Crystal; Symmetry; System; Theory; Remark; Result; experiment
L12 scandium trialuminide; Pm-3m, No. 221; -; DFT-HSE06; -; ΔEf -0.49 eV atom⁻¹; formation enthalpy -174 kJ/mol (L12 ordered cubic, 300 K)
triclinic Al2 Ge2 K3 Mn5 O18; P1, No. 1; -; DFT-r2SCAN; -; calculated minimum vertical gap between the valence and conduction bands 0.80 eV; -
rhombohedral Ce3 Rb3 Se8 Zr1; R-3m, No. 166; -; r2SCAN+rVV10; -; "hull distance 19 meV per atom; cohesive energy per atom 4.78 eV atom⁻¹; mass per unit volume 4.60 g cm⁻³"; -
monoclinic Cu1 Li1 O4 Sn1; C2/m, No. 12; -; DFT-r2SCAN; -; ΔEf -1.47 eV atom⁻¹; -
A15 columbium; -; -; DFT-r2SCAN; -; "a-axis length 5.290 angstrom; mass per unit volume 8.335 g cm⁻³; average nearest-neighbour interatomic distance 2.723 angstrom"; Nb (bcc, Im-3m): density 8.56 g/cm³
monoclinic As3 Ba6 S1; P21/c, No. 14; -; r2SCAN+rVV10; -; "average Ba Bader charge 1.21 e; average As Bader charge -1.92 e; average S Bader charge -1.52 e"; -
monoclinic La7 Se10; Cc, No. 9; -; DFT-r2SCAN; -; total magnetic moment per atom 0.00 μ_B/atom; -
tetragonal Al1 Au3 Ca2 Ga4; P-4m2, No. 115; -; DFT-r2SCAN; -; "interband contribution to ε2 at 0.5 eV 75; interband contribution to ε2 at 0.75 eV 46; interband contribution to ε2 at 1 eV 22; interband contribution to ε2 at 1.25 eV 14; interband contribution to ε2 at 1.5 eV 10; interband contribution to ε2 at 2 eV 13"; -
rhombohedral Al3 Ba1 H3 Sn3 Sr2; R3, No. 146; -; DFT-r2SCAN; -; average volume per atom 23.2 Å³ per atom; -
cubic Ca(111) deposited on trigonal CaIr2P2(0001); -; -; r2SCAN+rVV10; this method failed a lab check: work of separation; ideal work of separation (W_sep) 2.43 J/m2; -
Fe2NiRh; Cmmm; -; DFT-r2SCAN; -; "Fe 3d PDOS per atom integrated over occupied states 6.5; barycentre of the filled part of the Fe 3d band referenced to the Fermi energy -3.53 eV; Ni 3d PDOS per atom integrated over occupied states 8.8; barycentre of the filled part of the Ni 3d band referenced to the Fermi energy -2.42 eV; Rh 4d PDOS per atom integrated over occupied states 8.4; barycentre of the filled part of the Rh 4d band referenced to the Fermi energy -3.13 eV"; -
tetragonal As1 Mn1 Ni2; P4/mmm, No. 123; (001) in-plane biaxial strain of -2.4%, no out-of-plane cell relaxation; DFT-r2SCAN; -; "electronic density of states near the Fermi level (within about 0.4 eV) 0.559 states/eV per atom; largest single-site spin moment (m_max) 3.514 μ_B; energy relative to the unstrained structure 13.44 meV per atom; ⟨σ∥⟩ (tension positive) -8.252 GPa"; -
triclinic (C4H4N2)(C2I2F4); P-1, No. 2; -; r2SCAN+rVV10; -; "nearest-neighbour C–H distance 1.08 angstrom; nearest-neighbour C–N distance 1.33 angstrom; nearest-neighbour C–F distance 1.35 angstrom; nearest-neighbour C–I distance 2.18 angstrom"; -
orthorhombic Ba1 Bi1 Cl1 O2; Cmcm, No. 63; -; DFT-HSE06; -; "electronic dielectric constant 3.74; refraction index 1.93; n_max − n_min 0.158; reflectance in the transparent region below the gap 0.101; electronic polarizability 12.6 Å³ per formula unit"; -
W2RuPt3Ni2; Fmmm; -; DFT-r2SCAN; -; ΔEf -0.03 eV atom⁻¹; -
tetragonal Br3 Cu1 Rb1; I4/mmm, No. 139; -; r2SCAN+U+rVV10; -; "N_3d(EF) of Cu in states/(eV·Cu atom) 0.12; N_4p(EF) of Br in states/(eV·Br atom) 0.088"; -
monoclinic Ag2 Co3 Ni1; C2/m, No. 12; -; BEEF-vdW; -; average volume per atom 13.6 Å³ per atom; -
rhombohedral Cr1 O2 Pd1; R-3m, No. 166; neutral missing chromium atom, under chromium-rich conditions; r2SCAN+U; -; "E_f (unrelaxed) 7.40 eV; change in total magnetic moment 1.2 μ_B"; -
orthorhombic Al3 Pt4 Sr2; Cmce, No. 64; -; DFT-r2SCAN; -; DOS at the Fermi level (SOC included) 0.40 per eV per atom; -
monoclinic Cr2 Fe1 In1 O8; C2/m, No. 12; -; r2SCAN+U; -; "shear modulus of elasticity 46.5 GPa; Young's modulus (Y) 119 GPa; Poisson coefficient 0.28; mass per unit volume 4.39 g cm⁻³; bulk modulus B 81.1 GPa; universal anisotropy factor AU 0.46"; -
tetragonal Co4 Mn5 Ru1; P4/mmm, No. 123; -; DFT-r2SCAN; -; total magnetic moment per atom 1.95 μ_B/atom; -
1L MoSi2N4 in contact with CoSi2(111); -; -; r2SCAN+rVV10 with HSE06 band edges; this method failed a lab check: a barrier's change between two contacts, against spectra; "φBn 1.269 eV; φBp 1.108 eV"; -
hexagonal As4 La1 Rh6; P-6m2, No. 187; -; DFT-r2SCAN; -; "C11 290 GPa; C12 137 GPa; C13 141 GPa; C33 264 GPa; C44 41.7 GPa"; -
tetragonal Mo1 Ru3 Si2; P4/mmm, No. 123; -; DFT-r2SCAN; -; average volume per atom 13.1 Å³ per atom; -
tetragonal Sr2Nb5O9(001)/fluorite CaF2(110) interface; -; -; r2SCAN+rVV10 with HSE06 band edges; this method failed a lab check: a barrier's change between two metals on one substrate; "φBn 3.04 eV; φBp 6.45 eV"; -
monoclinic As2 Dy1 K3 S8; C2/c, No. 15; (010) facet, K (out of KS2) termination above half a layer of K, 2 S (out of KS2) and 2 As, from the bulk band edges; DFT-HSE06; 4f levels left out; CBM depth below vacuum 2.33 eV; -
trigonal Mo4 Nb3 Ti2; P-3m1, No. 164; -; DFT-r2SCAN; -; ΔEf -0.10 eV atom⁻¹; -
orthorhombic Ge4 Pd4 Y3; Immm, No. 71; -; DFT-r2SCAN; -; D(EF) 0.56 per eV per atom; -
hexagonal Ca1 Sn1 Zn1; P63/mmc, No. 194; -; DFT-r2SCAN; -; "reflection dip wavelength λ_dip 400 nm; dip reflectance 39 %"; -
P4/mmm SrNb4O6(001) on Ibam SiSe2(010); -; -; r2SCAN+rVV10; -; "shortest nearest-neighbor distance across the interface 2.81 angstrom; interface dipole -0.754 eV"; -
cubic Co1 O6 Sr2 U1; Fm-3m, No. 225; -; DFT-r2SCAN; doubtful; calculated band gap 0.00 eV; -
triclinic H1 K1 N3; P1, No. 1; -; HSEsol; -; average volume per atom 17.3 Å³ per atom; -